Calculated properties

compound; symmetry; case; functional; remark; result; experiment
orthorhombic ZnSi2O5; Cmme, no. 67; -; DFT (r2SCAN); -; "D_calc 2.85 g/cm3; cohesive energy E_c 5.78 eV per atom"; -
α-Ti; -; -; AM05; -; "density of states N(E) averaged over approximately E_F ± 0.2 eV 1.057 states/eV per atom; mean magnitude of the group velocity on the Fermi surface 2.626 10⁵ m/s"; -
orthorhombic Ru3Rh5; Cmmm, no. 65; -; DFT-PBE; -; "D_calc 12.18 g/cm3; cohesive energy E_c 6.08 eV per atom; Fermi-level density of states 1.23 per eV per atom"; -
beta-Cu2As2O7; -; -; vdW-DF3-opt2; -; mean atomic volume 13 Å³ per atom; Cu2As2O7 (C2/c): volume = 12.40 Å³/atom (293 K, diffraction)
NaLu2AuO4; P-3m1; -; hybrid DFT (HSE06); -; calculated bandgap 3.7 eV; -
anti-Ruddlesden–Popper Ba4As2O; I4/mmm; -; G0W0@r²SCAN (with r²SCAN's spin-orbit coupling added); -; "calculated direct QP gap (G₀W₀+SOC) 1.55 eV; calculated ΔE_g (direct minus fundamental, SOC-corrected G0W0) 0.00 eV"; -
trigonal ZrMoCN; P3m1, no. 156; -; PET-MAD-S 1.6 (machine-learned potential); -; "C44 173.9 GPa; ν_VRH 0.222; longitudinal acoustic velocity (polycrystalline average) 7.855 km s⁻¹; aggregate shear-wave velocity V_S 4.697 km s⁻¹; Θ_D (elastic) 681.0 K"; -
orthorhombic NiSi3P3; Imm2, no. 44; -; DFT (r2SCAN); -; magnetic moment per atom 0.0 μ_B/atom; -
hexagonal Dy3Pt5Al; P-62m, no. 189; -; DFT-PBE; 4f moments left out; magnetic moment per atom 0.0 μ_B/atom; -
hexagonal Sc2PdAl3; P63/mmc, no. 194; -; DFT (r2SCAN); -; "D_calc 4.40 g/cm3; E_hull (compound itself excluded from the hull) -12 meV/atom; cohesive energy E_c 4.56 eV per atom; Fermi-level density of states 0.61 per eV per atom"; -
Rb2BeF4; P-3m1; -; DFT-PBE; -; magnetic moment per atom 0.0 μ_B/atom; -
hexagonal YRh2B; P6222, no. 180; -; DFT (r2SCAN); -; "D_calc 8.23 g/cm3; E_hull (compound itself excluded from the hull) 39 meV/atom; cohesive energy E_c 6.07 eV per atom; Fermi-level density of states 0.50 per eV per atom"; -
Cs2LiInBi2; Ibam; -; hybrid DFT (HSE06); -; calculated bandgap 0.8 eV; -
α-GeTe; -; biaxial ε_∥ = -2%, (0001) plane; DFT (r2SCAN); -; mean atomic volume 28 Å³ per atom; unstrained GeTe (Fm-3m): volume = 27.27 Å³/atom (diffraction)
orthorhombic Al4Sb2O9; Pbam, no. 55; -; DFT (r2SCAN); -; enthalpy of formation -2.7 eV per atom; -
SiC: 4H-SiC with 3 C and 1 O added, and 2 Si removed, structure b513d5; -; -; DFT (r2SCAN); -; E − E_initial -7.58 eV; -
wurtzite ZnTe; P63mc, no. 186; +2.4% [0001] uniaxial strain; DFT (LDA); -; mean atomic volume 28 Å³ per atom; unstrained ZnTe (P63mc): volume = 27.59 Å³/atom (diffraction)
rhombohedral ordered Ge0.5Si0.5C; R3m, no. 160; biaxial ε_∥ = +2%, (0001) plane; GFN1-xTB (tight binding); -; mean atomic volume 13 Å³ per atom; -
antifluorite Li2Se; Fm-3m; -; GW (G0W0@PBE); -; calculated smallest direct gap 5.152 eV; -
orthorhombic La3BN4; Pna21, no. 33; -; DFT (r2SCAN); -; enthalpy of formation -1.5 eV per atom; -
Ni4GeSi3; Pm; -; DFT (r2SCAN); -; enthalpy of formation -0.4 eV per atom; -
tetragonal CaPtH2; P4/mmm, no. 123; -; anisotropic Eliashberg theory in PBEsol; -; superconducting transition temperature from anisotropic Eliashberg theory 0.8 K; -
Ac2ZnO4; Cmce; -; DFT (r2SCAN); -; "D_calc 9.24 g/cm3; cohesive energy E_c 5.86 eV per atom"; -
trigonal ThMg4As4; P-3m1, no. 164; -; r²SCAN+rVV10; -; "D_calc 4.59 g/cm3; E_hull (compound itself excluded from the hull) 148 meV/atom; cohesive energy E_c 3.71 eV per atom; Fermi-level density of states 0.38 per eV per atom"; -
CsKCr2Te4; R-3m; -; DFT (r2SCAN); -; "D_calc 5.22 g/cm3; E_hull (compound itself excluded from the hull) -1 meV/atom; cohesive energy E_c 3.00 eV per atom"; -
hexagonal NbC; P63/mmc, no. 194; -; DFT-PBE; -; mean atomic volume 11 Å³ per atom; NbC (Fm-3m): volume = 11.16 Å³/atom (diffraction)
monoclinic K2SiS3; C2/m, no. 12; -; an estimate of the light of Eu²⁺ (r²SCAN+U ΔSCF, scaled to measurement, and a learned potential's force constants for a structure that it relaxed and DFT didn't); -; estimated Eu²⁺ 5d–4f emission energy 1.99 eV; -
cubic ZrRhSb; F-43m, no. 216; -; r²SCAN+rVV10; -; magnetic moment per atom 0.0 μ_B/atom; -
eulytine (Bi4Si3O12); -; neutral O vacancy (VO); DFT (r2SCAN); -; change in total cell magnetization due to one vacancy 0.00 μ_B; -
rhombohedral K2NiO2; R-3m, no. 166; -; DFT (r2SCAN); -; "maximum magnetic moment on an individual atom 1.28 μ_B; μ_0M_s 0.00 T; magnetic energy difference ΔE = E_other − E_FM (lowest-energy other order) -2.5 meV per magnetic atom"; -
trigonal AgInAsCl; P3m1, no. 156; biaxial ε_∥ = -2%, (0001) plane; DFT (LDA); -; minimum optical phonon frequency ω_min at the Γ point (imaginary modes negative) 25.67 cm-1; -
hexagonal Be; P63/mmc, no. 194; at 5 GPa; PBE+D3; -; minimum optical phonon frequency ω_min at the Γ point (imaginary modes negative) 494.6 cm-1; -